Simulation summary

| crystal | space group | case | functional | result | measured |
|---|---|---|---|---|---|
| Mn₄SeS₃ | P-6m2, hexagonal | - | r2SCAN | ρ_calc 4.63 g/cc; decomposition energy (negative if stable) 35 meV atom⁻¹; atomization energy per atom 4.08 eV atom⁻¹ | - |
| LiZrPtTl | F-43m | - | HSE06 | calculated VBM–CBM gap 1.31 eV | - |
| TlPd2Te2 | I4/mmm | - | PBE | formation energy from the elements -0.27 eV atom⁻¹ | - |
| potassium scandium fluoride (KSc₂F₇) | Cmmm, orthorhombic | - | r²SCAN, of the electrons alone, at long wavelengths | optical index n 1.514; birefringence 0.032 | - |
| LiAgIn2 | Fm-3m | - | r2SCAN | formation energy from the elements -0.19 eV atom⁻¹ | - |
| sodium manganese fluoride (NaMnF₃) | R3c, rhombohedral | - | r²SCAN+U | max. atomic moment 4.24 Bohr magnetons; saturation magnetisation μ_0M_s 0.00 T; energy gain of the FM state over the most stable alternative spin configuration -21 meV per magnetic atom | - |
| hcp Y | P63/mmc | - | PBE | mean atomic volume 32.8 Å³/atom | volume = 33.79 Å³/atom (diffraction) |
| TiP-type HfAs | - | - | r2SCAN | calculated VBM–CBM gap 0.00 eV | - |
| Ba-Pd compound Ba₂Pd | R-3m, rhombohedral | - | r²SCAN+rVV10 | ρ_calc 4.72 g/cc; decomposition energy (negative if stable) -5 meV atom⁻¹; atomization energy per atom 3.38 eV atom⁻¹; DOS at the Fermi level 0.44 per eV per atom | - |
| Th-Ir-Al compound ThIrAl | P-62m, hexagonal | - | r2SCAN | ρ_calc 12.10 g/cc; decomposition energy (negative if stable) -71 meV atom⁻¹; atomization energy per atom 6.58 eV atom⁻¹; DOS at the Fermi level 0.52 per eV per atom | - |
| TaCoB | Pnma | no spin | r2SCAN | ρ_calc 12.91 g/cc; atomization energy per atom 6.86 eV atom⁻¹; DOS at the Fermi level 0.707 per eV per atom | - |
| sodium beryllium nitride (NaBeN) | P-6m2, hexagonal | gap: HSE06 | the Bethe-Salpeter equation (on r²SCAN's bands) | BSE-calculated electron–hole binding energy of the lowest-lying spin-singlet exciton 0.206 eV; E(first bright exciton) − E(S_1) 0.000 meV; total oscillator strength per unit volume of the lowest-energy bright exciton 0.30 per nm³; oscillator strength of the first bright exciton along its strongest polarization direction 0.5 per nm³; exciton singlet–triplet splitting 8.7 meV | - |
| Lu10Mn12CuC18 | I-43m | j: 0.9, double counting: fixed, kelvin: 600 | PBEsol+DMFT at 600 K with J = 0.9 eV and a fixed double counting, paramagnetic | band gap of the paramagnetic state from DMFT 0.0 eV; DMFT mass renormalization 1.5; coefficient of the T-linear electronic heat capacity per formula unit in DMFT 66.1 mJ/(mol K²); maximum single-axis long-lived local moment of the paramagnetic phase from DMFT 0.4 Bohr magnetons; largest single-axis instantaneous local moment from dynamical mean-field theory 2.05 Bohr magnetons | - |
| nickel palladium germanide (NiPdGe) | P-62m, hexagonal | - | r2SCAN | net spin moment 0.00 Bohr magnetons per atom | - |
| LaBi₃O₄I₄ | Amm2, orthorhombic | - | vdW-DF3-opt2 | net spin moment 0.00 Bohr magnetons per atom | - |
| Ti2C | Fd-3m | - | r2SCAN | ρ_calc 4.47 g/cc; decomposition energy (negative if stable) 5 meV atom⁻¹; atomization energy per atom 6.41 eV atom⁻¹; DOS at the Fermi level 0.38 per eV per atom | - |
| D022 VAl₃ | I4/mmm, tetragonal | under uniaxial strain of -2.4% in the [110] direction | PBEsol | mean Fermi velocity ⟨v_F⟩ 2.175 10⁵ m/s; energy relative to the unstrained structure 8.352 meV atom⁻¹; uniaxial normal stress (compression negative) -8.017 GPa | - |
| yttrium cobalt ruthenium silicide (YCoRuSi₂) | I-4m2, tetragonal | - | r2SCAN | ρ_calc 6.52 g/cc; decomposition energy (negative if stable) 5 meV atom⁻¹; atomization energy per atom 5.76 eV atom⁻¹; DOS at the Fermi level 0.37 per eV per atom | - |
| PmAu4Zn | F-43m | - | r2SCAN | formation energy from the elements -0.41 eV atom⁻¹ | - |
| manganese gallium ruthenium oxide (MnGaRuO₆) | P4₂nm, tetragonal | - | r2SCAN | max. atomic moment 2.40 Bohr magnetons; saturation magnetisation μ_0M_s 0.00 T | - |
| PbPo | Fm-3m | - | r²SCAN+rVV10 | elastic shear modulus 25 GPa; Young modulus 63 GPa | - |
| rock-salt NaBr | Fm-3m | -2% uniaxial strain along [001] | r2SCAN | ρ_calc 3.319 g/cc; mean nearest-neighbour distance 2.907 angstrom; shortest Na–neighbor distance in the first coordination shell 2.907 angstrom; maximum first-shell bond length around sodium 2.976 angstrom; average transverse strain 0.328 % | unstrained NaBr (NaCl structure, Fm-3m): density = 3.2 g/cm³ |
| BaCdPb | Pnma | - | PBE | net spin moment 0.00 Bohr magnetons per atom | - |
| Ga₂PN | P-4m2, tetragonal | - | PET-OMAD-S (machine-learned potential) | elastic stiffness coefficient c44 79.81 GPa; Poisson's ratio from the Hill-averaged bulk and shear moduli 0.258; theoretical Vickers hardness (H_v, empirical model) 9.950 GPa; polycrystalline longitudinal elastic wave velocity v_l 6.369 km/s; aggregate shear-wave velocity V_S 3.635 km/s; θ_D from elastic constants 483.9 K | - |
| Na₂B₂O₃(OH)₂ | C2, monoclinic | - | r²SCAN, on the structure from r²SCAN, of the electrons alone, at long wavelengths | index of refraction computed with r²SCAN 1.527; r2SCAN birefringence 0.162 | - |
| Na₆MgSeS₃ | Cmc2₁, orthorhombic | - | r2SCAN | net spin moment 0.00 Bohr magnetons per atom | - |
| 2H-SiGe | - | (0001) biaxial strain, ε = +1.2% | SevenNet-l3i5 (machine-learned potential) | mean atomic volume 22.3 Å³/atom | - |
| NiIrBe2 | Fm-3m | - | r2SCAN | formation energy from the elements -0.59 eV atom⁻¹ | - |
| delafossite CuRhO₂ | - | - | optB88-vdW | calculated VBM–CBM gap 0.78 eV | optical gap = 1.9 eV (roughly, at an unstated temperature, by diffuse reflectance, on a powder) |
| LaPS₄ | Pnnm, orthorhombic | - | r²SCAN+rVV10 | calculated VBM–CBM gap 2.28 eV | - |
| Hg₃Te₂Se | C2, monoclinic | - | r²SCAN+rVV10 | ρ_calc 8.80 g/cc; decomposition energy (negative if stable) 13 meV atom⁻¹; atomization energy per atom 1.84 eV atom⁻¹ | - |
| potassium silver fluoride (K₅Ag₃F₁₂) | P-1, triclinic | - | r2SCAN | calculated minimum direct energy gap 0.44 eV | - |